DFT results

| Formula | Symmetry | System | lab value | Theory | Result |
|---|---|---|---|---|---|
| monoclinic CrRh3Ir6 intermetallic | P21/m, #11 | - | - | r²SCAN | average Bader volume per Cr atom 8.9 Å3; average Bader volume per Rh atom 13.1 Å3; average Bader volume per Ir atom 15.1 Å3 |
| tetragonal ordered PbZr0.75Ti0.25O3 | I4mm, #107 | hole transport | - | HSE06 + spin-orbit coupling | Seebeck coefficient S at T = 300 K and doping concentration 1e+18 cm⁻³ 498 uV/K; Seebeck coefficient S at T = 300 K and doping concentration 1e+19 cm⁻³ 301 uV/K; Seebeck coefficient S at T = 300 K and doping concentration 1e+20 cm⁻³ 125 uV/K; Seebeck coefficient S at T = 300 K and doping concentration 1e+21 cm⁻³ 33 uV/K |
| Bi12SiO20 | I23 | at 300 K | - | r²SCAN | 100 × F_cubic/F_harmonic at classical thermal displacements 14; 100 × τ_4ph⁻¹/τ_total⁻¹ for heat-carrying modes 19; percentage contribution of tunneling to thermal conductivity 55 |
| tetragonal RbLaS4 (rubidium lanthanum sulfide) | P4/nbm, #125 | - | - | strained cells' stresses (r2SCAN) | longitudinal (P-wave) modulus fed into AMSET 65 GPa |
| tetragonal HfSiS | P4/nmm, #129 | - | - | r²SCAN | Hf-5d N(EF) per eV per Hf atom 0.22; Si-3p N(EF) per eV per Si atom 0.054; S-3p N(EF) per eV per S atom 0.032 |
| tetragonal MgNi5P (magnesium nickel phosphide) | P4/mmm, #123 | - | - | r²SCAN | ε2 at 0.5 eV excluding the intraband (Drude) term 33; ε2 at 0.75 eV excluding the intraband (Drude) term 43; ε2 at 1 eV excluding the intraband (Drude) term 52; ε2 at 1.25 eV excluding the intraband (Drude) term 44; ε2 at 1.5 eV excluding the intraband (Drude) term 43; ε2 at 2 eV excluding the intraband (Drude) term 21 |
| scheelite-type RbReO4 | - | - | bulk modulus = 19.5 GPa (synchrotron powder XRD in a diamond-anvil cell) | r2SCAN+rVV10 | bulk modulus 27 GPa |
| monoclinic Zn2NiAsO6 | C2/c, #15 | - | - | r2SCAN+U | bulk modulus 175 GPa |
| orthorhombic TiNb3CrN5 (titanium niobium chromium nitride) | Imm2, #44 | - | - | PBEsol+DMFT | maximum long-time d-shell magnetic moment in the paramagnetic phase 2.340 Bohr magnetons; maximum equal-time d-shell moment 2.772 Bohr magnetons |
| monoclinic Ba2V2O7 (barium vanadium oxide) | C2/m, #12 | - | - | PET-MAD-S 1.6+D3(BJ) (machine-learned potential) | wavenumber of the lowest-lying optical phonon at the Brillouin zone centre (negative if imaginary) 14.44 cm-1 |
| rhombohedral Mn3PtTe8 (manganese platinum telluride) | R-3m, #166 | - | - | r2SCAN+rVV10 | V/N 27.0 Å³/atom |
| monoclinic Y4CoSn intermetallic | C2/c, #15 | 119Sn Mössbauer spectroscopy | - | r²SCAN | isomeric shift of Sn referred to CaSnO3 or SnO2 1.79 mm/s; Mössbauer quadrupole splitting of tin -1.04 mm/s; electric field gradient Vzz at Sn 12.5 ×10²¹ V/m²; Sn-site field-gradient asymmetry parameter 0.06 |